Computed values

At the r²SCAN+U level, IrCoCa₃O₆ (C2/c) shows an Ir–O nearest-neighbor distance of 1.99 Å, a Co–O nearest-neighbor distance of 2.07 Å and a Ca–O nearest-neighbor distance of 2.31 Å.
At the SevenNet-l3i5 (machine-learned potential) level, CoSi2 (I4/mcm) shows an average volume per atom of 12 Å³/atom. Experiment gives CoSi2 (Fm-3m) a volume of 12.87 Å³/atom (diffraction).
At the r2SCAN level, Sc6As5Te (C2/m) shows a bulk modulus of 88 GPa.
According to r²SCAN+U+rVV10, VRb₂Br₂Cl₄ (I4/mmm) has a magnetic moment of 0.1 μB per atom.
According to r2SCAN, Sn₃Pd₂RhScLa₂ (Amm2) has a single-crystal elastic constant C11 of 131 GPa, a single-crystal elastic constant C12 of 79.9 GPa, a single-crystal elastic constant C13 of 80.5 GPa, a single-crystal elastic constant C22 of 148 GPa, a single-crystal elastic constant C23 of 60.5 GPa and a single-crystal elastic constant C33 of 147 GPa.
At the r²SCAN-L level, a (010)-oriented surface of RhCoAs₂ (P2₁/m) (5.3 Å film) (remark: doubtful) shows a DOS within ~0.2 eV of EF of 0.688 states/eV per atom.
According to r²SCAN+rVV10 with HSE06 band edges, Pca2₁ ZrO₂(110) on top of R3̄c Al₂O₃(011̄2) has a valence band discontinuity ΔEv (positive if higher in ZrO₂) of 0.72 eV and a conduction band discontinuity ΔEc (positive if higher in ZrO₂) of -1.98 eV.
According to r2SCAN, CrON (C2/m) (at 300 K) has a 50% thermal conductivity accumulation frequency at 100 nm grain size of 194 cm^-1 and a 90% thermal conductivity accumulation frequency at 100 nm grain size of 348 cm^-1.